formula & method & volume V at T = 300 K [Å3/atom] & density ρ at T = 300 K [g/cm^3] & static-lattice bulk modulus [GPa] & bulk modulus (0 K) [GPa] & bulk modulus (300 K) [GPa] & heat capacity C$_{p}$ at 300 K [J/(mol K)] & measured \\
\hline
Heusler Fe$_{2}$SiV & DFT-r2SCAN & 11.26 & 7.03 & 206 & 200 & 196 & 89.2 & volume = 11.15 Å³/atom (diffraction) \\